DFT results

## SnTaS2 in P-6m2
r2SCAN meta-GGA results
energy above the convex hull: 4 meV/atom
cohesive energy: 5.22 eV atom⁻¹
density of states at the Fermi level: 0.26 per eV per atom
Sommerfeld parameter γ from the bare DOS at EF: 2.48 mJ/(mol K²)
mass per unit volume: 7.19 g/cm^3
formation energy with SOC: -0.936 eV atom⁻¹
measured: SnTaS2 (P63/mmc): Sommerfeld coefficient = 4.44 mJ/(mol K²) (at a low temperature, from the heat capacity, on a single crystal), density = 7.31 g/cm³ (density from cell, neutron powder diffraction)

## SrIn₃Al in I4mm
r2SCAN meta-GGA results
energy above the convex hull: 24 meV/atom
cohesive energy: 2.88 eV atom⁻¹
density of states at the Fermi level: 0.19 per eV per atom
Sommerfeld parameter γ from the bare DOS at EF: 2.20 mJ/(mol K²)
mass per unit volume: 5.61 g/cm^3

## Zr₂AuZn₂ in C2/m
r2SCAN meta-GGA results
energy above the convex hull: 93 meV/atom
cohesive energy: 3.92 eV atom⁻¹
density of states at the Fermi level: 0.75 per eV per atom
Sommerfeld parameter γ from the bare DOS at EF: 8.90 mJ/(mol K²)
mass per unit volume: 9.24 g/cm^3
formation energy with SOC: -0.389 eV atom⁻¹

## SrPd2In in R-3m
r2SCAN meta-GGA results
energy above the convex hull: 15 meV/atom
cohesive energy: 3.79 eV atom⁻¹
density of states at the Fermi level: 0.45 per eV per atom
Sommerfeld parameter γ from the bare DOS at EF: 4.28 mJ/(mol K²)
mass per unit volume: 7.19 g/cm^3

## Zr₂TiZn₅ in I4/mmm
r2SCAN meta-GGA results
energy above the convex hull: 97 meV/atom
cohesive energy: 3.18 eV atom⁻¹
density of states at the Fermi level: 0.36 per eV per atom
Sommerfeld parameter γ from the bare DOS at EF: 6.72 mJ/(mol K²)
mass per unit volume: 7.10 g/cm^3

## La₄Rh₂Ir in Fdd2
r2SCAN meta-GGA results
energy above the convex hull: 46 meV/atom
cohesive energy: 5.53 eV atom⁻¹
density of states at the Fermi level: 0.62 per eV per atom
Sommerfeld parameter γ from the bare DOS at EF: 10.22 mJ/(mol K²)
mass per unit volume: 7.91 g/cm^3
formation energy with SOC: -0.697 eV atom⁻¹

## La₃Zn₂ in I4/mmm
r2SCAN meta-GGA results
energy above the convex hull: 4 meV/atom
cohesive energy: 3.22 eV atom⁻¹
density of states at the Fermi level: 0.88 per eV per atom
Sommerfeld parameter γ from the bare DOS at EF: 10.40 mJ/(mol K²)
mass per unit volume: 6.34 g/cm^3

## KAuSn₃ in I4mm
r2SCAN meta-GGA results
energy above the convex hull: 0.0 meV/atom
cohesive energy: 3.08 eV atom⁻¹
density of states at the Fermi level: 0.40 per eV per atom
Sommerfeld parameter γ from the bare DOS at EF: 4.70 mJ/(mol K²)
mass per unit volume: 6.94 g/cm^3
formation energy with SOC: -0.273 eV atom⁻¹

## BaCa₂Ag₃ in P4/mmm
r2SCAN meta-GGA results
energy above the convex hull: 43 meV/atom
cohesive energy: 2.72 eV atom⁻¹
density of states at the Fermi level: 0.68 per eV per atom
Sommerfeld parameter γ from the bare DOS at EF: 9.66 mJ/(mol K²)
mass per unit volume: 5.42 g/cm^3

## BaPdCuP2 in I-4m2
r2SCAN meta-GGA results
energy above the convex hull: 89 meV/atom
cohesive energy: 4.07 eV atom⁻¹
density of states at the Fermi level: 0.27 per eV per atom
Sommerfeld parameter γ from the bare DOS at EF: 3.20 mJ/(mol K²)
mass per unit volume: 6.61 g/cm^3

## FeNi₂Pt₉ in P4/mmm
r2SCAN meta-GGA results
energy above the convex hull: 20 meV/atom
cohesive energy: 5.58 eV atom⁻¹
density of states at the Fermi level: 1.15 per eV per atom
Sommerfeld parameter γ from the bare DOS at EF: 32.6 mJ/(mol K²)
mass per unit volume: 18.52 g/cm^3
formation energy with SOC: -0.146 eV atom⁻¹

## Pt₅Cu in C2/m
r2SCAN meta-GGA results
energy above the convex hull: 23 meV/atom
cohesive energy: 5.46 eV atom⁻¹
density of states at the Fermi level: 1.13 per eV per atom
Sommerfeld parameter γ from the bare DOS at EF: 15.96 mJ/(mol K²)
mass per unit volume: 19.5 g/cm^3
formation energy with SOC: -0.076 eV atom⁻¹

## Zr₃Ga₂ in P4/mbm
r2SCAN meta-GGA results
energy above the convex hull: 0.0 meV/atom
cohesive energy: 5.17 eV atom⁻¹
density of states at the Fermi level: 0.66 per eV per atom
Sommerfeld parameter γ from the bare DOS at EF: 7.75 mJ/(mol K²)
mass per unit volume: 6.86 g/cm^3

## YFeCo₂ in R3̄m
r2SCAN meta-GGA results
energy above the convex hull: 49 meV/atom
cohesive energy: 4.68 eV atom⁻¹
density of states at the Fermi level: 0.63 per eV per atom
Sommerfeld parameter γ from the bare DOS at EF: 5.96 mJ/(mol K²)
mass per unit volume: 7.31 g/cm^3

## SrLa2Co3O9 in P-1
r2SCAN+U results
energy above the convex hull: 21 meV/atom
density of states at the Fermi level: 0.07 per eV per atom
Sommerfeld parameter γ from the bare DOS at EF: 2.6 mJ/(mol K²)
mass per unit volume: 6.75 g/cm^3

## Y₆P₅Br in C2/m
r2SCAN meta-GGA results
energy above the convex hull: 0.0 meV/atom
cohesive energy: 5.44 eV atom⁻¹
density of states at the Fermi level: 0.27 per eV per atom
Sommerfeld parameter γ from the bare DOS at EF: 7.7 mJ/(mol K²)
mass per unit volume: 4.58 g/cm^3